First-principles data

[vdW-DF-C09] D022 tantalum trialuminide (space group I4/mmm): mean atomic volume = 15.8 Å^3/atom; vs expt.: volume 15.75 Å³/atom (293 K, diffraction)
[HSE06] Si (space group P41212): computed E_g^dir = 2.25 eV; vs expt.: Si (diamond, Fd-3m): smallest direct gap 3.35 eV (0 K, at zone centre)
[r²SCAN] AlLa₂SiH₃ (space group Pm): ΔH_f = -0.70 eV/atom
[r²SCAN] TiRhAl₂ intermetallic (space group P-6m2): second-order elastic constant C13 = 108.2 GPa, second-order elastic constant C33 = 265.5 GPa, second-order elastic constant C44 = 103.2 GPa, intraband plasma frequency ω_p (isotropic average) = 4.722 eV, Drude ħω_p (ab-plane component) = 5.217 eV, Drude plasma frequency for light polarized along c = 3.529 eV
[r²SCAN] thallium gallium fluoride Tl₃GaF₆ (space group Fm-3m): net spin moment = 0.00 μ_B/atom
[HSE06] CaLiSiPN₄ (space group I-4): computed E_g^dir = 6.30 eV
[GGA-PBEsol] Co8TiS8 (space group Fm-3m): ρ = 5.37 g cm⁻³, density of states at the Fermi level = 0.85 per eV per atom
[r²SCAN] CeFe₈Ni₄ intermetallic (space group I4/mmm): mean atomic volume = 12.9 Å^3/atom
[r²SCAN+rVV10] cesium thallium tin telluride CsTlSn₂Te₄ (space group I222): min. optical phonon freq. = -21 1/cm, maximum zone-center phonon frequency with LO-TO splitting = 183 1/cm
[r²SCAN+rVV10] SrLaNiO4 (space group I4mm): ΔH_f = -2.72 eV/atom
[r²SCAN] ScHf2N (space group P63/mmc): net spin moment = 0.00 μ_B/atom
[r²SCAN] kesterite copper magnesium tin sulfide: mean atomic volume = 20.6 Å^3/atom
[GGA-PBE] lanthanum titanium vanadium nitride La₃TiVN₆ (space group I4mm), non-spin-polarized: ρ = 6.33 g cm⁻³, energy of cohesion = 6.36 eV/atom, density of states at the Fermi level = 0.12 per eV per atom
[r²SCAN+rVV10] Be3As2 (space group I-42d): net spin moment = 0.00 μ_B/atom
[GGA-PBEsol] c-boron monoarsenide, biaxially strained by +1.2% in the (110) plane: G_Hill = 124.0 GPa, aggregate Young's modulus Y (VRH) = 281.9 GPa, strain energy = 4.208 meV atom⁻¹, average of the two in-plane principal stresses (tension taken as positive) = 4.123 GPa, Poisson's ratio from the Hill-averaged bulk and shear moduli = 0.137; vs expt.: unstrained BAs (cubic, F-43m): Young's modulus 388 GPa (single crystal), Poisson's ratio 0.22; unstrained BAs (zinc blende, F-43m): shear modulus 128 GPa (single crystal, from measured elastic constants)
[GGA-PBEsol] TiTaMo₂ intermetallic (space group Fm-3m): total EPC strength λ = 0.694, electronic mean free path at room temperature = 4.847 nm
[r²SCAN+U] strontium lanthanum manganese oxide Sr₃La₂Mn₂O₉ (space group I4mm): ρ = 5.76 g cm⁻³, E_hull (compound itself excluded from the hull) = 37 meV atom⁻¹, density of states at the Fermi level = 0.06 per eV per atom
[r²SCAN] ScMgAu intermetallic (space group P-62m): elastic shear modulus = 18 GPa, Young's modulus (Y) = 51 GPa
[r²SCAN] LaYPt₂In intermetallic (space group P4₂/mnm): ρ = 10.42 g cm⁻³, energy of cohesion = 5.53 eV/atom, density of states at the Fermi level = 0.66 per eV per atom
[LDA] V₂CAs MAX phase: TDDFT absorption depth at 30.4 nm = 17.9 nm, TDDFT absorption depth at 58.4 nm = 9.7 nm, 30.4 nm reflectivity calculated with time-dependent DFT = 0.49 %, 58.4 nm reflectivity calculated with time-dependent DFT = 28.7 %
[BLYP] niobium tungsten telluride NbWTe₄ (space group P-6m2), neutral antisite Te on the Nb sublattice, 24-atom supercell, referenced to the pure elements (remark: doubtful: it includes the strain energy of another functional's geometry): E_f = 3.90 eV
[PET-OMAD-S+D3(BJ) (machine-learned potential)] aluminum indium gallium antimonide AlInGa₆Sb₈ (space group F-43m): G_Hill = 25.79 GPa, aggregate Young's modulus Y (VRH) = 66.56 GPa, highest zone-center phonon frequency of the computed cell = 317.1 1/cm
[r²SCAN] WOsRh₂ intermetallic (space group P4/mmm): ΔH_f = -0.15 eV/atom
[PBEsol with the coupling to phonons] La2Ga2I (space group P63/mmc): electronic specific heat coefficient γ = 5.89 mJ/(mol K²)
[r²SCAN+rVV10] NbTaO₄Cl₂ (space group P2₁/m): separation ΔE between the top valence band and the next lower band at the hole band edge = 0.12 eV, closest approach in energy of the next band to the lowest conduction band in the vicinity of the CBM = 0.18 eV, minimum energy spacing between the highest and second-highest valence bands near the band edge = 0.01 eV, average in-plane electron effective mass = 0.36 m_e
[HSE06@PBE] zinc-blende beryllium sulphide, under 9 GPa pressure: computed VBM–CBM gap = 3.88 eV; vs expt.: BeS (F-43m) at ambient pressure: band gap 5.5 eV
[GGA-PBEsol] Al₂Ir intermetallic (space group P4/mmm): transverse sound velocity v_t of the polycrystalline aggregate = 3.102 km/s, Θ_D (elastic) = 401.5 K
[GGA-PBEsol] LiZnPS₄ (lithium zinc thiophosphate) (space group I-4), under 3 GPa pressure (remark: without LO-TO splitting): highest Γ-point phonon frequency = 560 1/cm
[r²SCAN] ScHfOsAl intermetallic (space group F-43m): computed VBM–CBM gap = 0.00 eV
[GGA-PBEsol] B20 AlPt: electron-phonon resistivity at 300 K = 24.8 μΩ·cm; vs expt.: resistivity 51 μΩ cm (cubic chiral B20 (FeSi type), single crystal, 300 K, electrical transport)
[r²SCAN] Rh7B2 (space group C2/m): ρ = 11.21 g cm⁻³, E_hull (compound itself excluded from the hull) = 39 meV atom⁻¹, energy of cohesion = 5.77 eV/atom, density of states at the Fermi level = 1.15 per eV per atom
[r²SCAN] ZnTe with a CdTe content of 1% and arsenic doping of 10^17.5 cm⁻³, for a growth temperature of 950 °C and an anion share of 0.5 (remark: in holes, at the solubility limit): log10 doping limit (cm⁻³) = 20.16